Simulation summary

Formula; Space group; System; Functional; Remark; Result; experiment
Ca3BiP; Pmmn; -; r2SCAN+rVV10; -; "6s orbital population per Bi atom (occupied states) 1.8; barycentre of the filled part of the Bi 6s band referenced to the valence band edge Ev -9.83 eV; 6p orbital population per Bi atom (occupied states) 4.9; barycentre of the filled part of the Bi 6p band referenced to the valence band edge Ev -1.18 eV; 3p orbital population per P atom (occupied states) 5.0; barycentre of the filled part of the P 3p band referenced to the valence band edge Ev -1.74 eV"; -
PtGe2; Pnnm; -; DFT-r2SCAN; -; phonon energy at 50% accumulation of the 77 K electrical resistivity 9.8 meV; -
Cl3O7Pr3Si2; P21, monoclinic; -; DFT-HSE06; -; "electronic contribution to the dielectric constant 3.44; refractive index 1.86; birefringence magnitude 0.035; sub-gap reflectivity R 0.090; high-frequency polarizability α∞ 25.8 Å³ per formula unit"; -
RbNaS; P4/nmm; V on Na's site; r2SCAN+rVV10 with HSE06 band edges; further charges may be stable; "(2+/+) charge transition level above the VBM 1.69 eV; (2+/+) charge transition level below the CBM 1.77 eV; (+/0) charge transition level above the VBM 3.18 eV; (+/0) charge transition level below the CBM 0.29 eV"; -
TaCrB; Pnma; -; DFT-r2SCAN; -; "N(EF) with SOC 0.36 per eV per atom; E_coh (SOC) 6.27 eV/atom"; -
calcium hexafluoroplatinate (CaPtF6); C2/m, monoclinic; -; DFT-r2SCAN; -; "5d orbital population per Pt atom (occupied states) 7.3; barycentre of the filled part of the Pt 5d band referenced to the valence band edge Ev -3.13 eV; 2p orbital population per F atom (occupied states) 5.6; barycentre of the filled part of the F 2p band referenced to the valence band edge Ev -3.39 eV"; -
Cs2Se3Sn; C2/m, monoclinic; -; r2SCAN+rVV10; -; "G 5.0 GPa; elastic modulus (E) 13.5 GPa; ν 0.35; theoretical density 4.38 g/cm^3; hydrostatic bulk modulus 14.1 GPa; A^U 7.9"; -
F2S3SnSr2; Pnma, orthorhombic; -; SCAN; -; "cell length a 5.936 Å; b lattice parameter 18.824 Å; c-axis lattice parameter 5.934 Å"; a = 5.936, b = 18.842, c = 5.949 Å (diffraction, on the paper's own axes)
(101)-oriented Bi2Sb surface; I4/mmm, tetragonal; -; r2SCAN+rVV10; -; electron work function 4.15 eV; -
Al2HfSi; Cmcm, orthorhombic; -; SCAN; -; atomic volume 16.2 A^3/atom; -
AlB4N5; I-4m2, tetragonal; -; HSE06+BSE; -; "binding energy of the first direct exciton 0.381 eV; n at 589 nm including e–h interaction 2.152"; -
Mg2OS; Cm, monoclinic; -; DFT-PBEsol; -; lowest q = 0 optical phonon frequency ν_opt (minus sign if imaginary) 89.17 1/cm; -